The electron affinity of zirconium is 0.43 eV. The electron affinity of cadmium is not positive, as its atom forms no stable anion.